{"formula": "Sn2PdLa", "sg": "Cmcm, No. 63", "xc": "r²SCAN", "volume [Å³/atom]": 25.4}
{"formula": "TcGa6InSi8O28", "sg": "P1, No. 1", "xc": "r²SCAN", "volume [Å³/atom]": 11.0}
{"formula": "HfPt2Ni", "sg": "P4/mmm", "xc": "HSE", "volume [Å³/atom]": 15.0}
{"formula": "Hg3(SO4)2(OH)2·H2O", "sg": "C2/c, No. 15", "expt.": "volume 11.41 Å³/atom (diffraction)", "xc": "r²SCAN+rVV10", "volume [Å³/atom]": 11.2}
{"formula": "CdSbP", "sg": "I212121", "xc": "r²SCAN", "volume [Å³/atom]": 26.6}
{"formula": "In3CuSc12", "sg": "P4/mmm, No. 123", "xc": "r²SCAN", "volume [Å³/atom]": 22.4}
{"formula": "HgCuNaSiS4", "sg": "I-4, No. 82", "xc": "PET-OMat-S+D3(BJ) (machine-learned potential)", "volume [Å³/atom]": 21.1}
{"formula": "GaBAs2", "sg": "R3m", "case": "-0.5% biaxial strain in the (10-10) plane", "xc": "r²SCAN", "volume [Å³/atom]": 18.0}
{"formula": "BeCu2SiTe4", "sg": "I-4, No. 82", "xc": "r²SCAN", "volume [Å³/atom]": 25.0}
{"formula": "WV2Si6", "sg": "C222, No. 21", "xc": "WC", "volume [Å³/atom]": 12.9}
{"formula": "Cs3HF2", "sg": "P-3m1, No. 164", "xc": "rev-vdW-DF2", "volume [Å³/atom]": 29.0}
{"formula": "Pu3U2O10", "sg": "C2/m, No. 12", "xc": "r²SCAN+U", "volume [Å³/atom]": 13.3}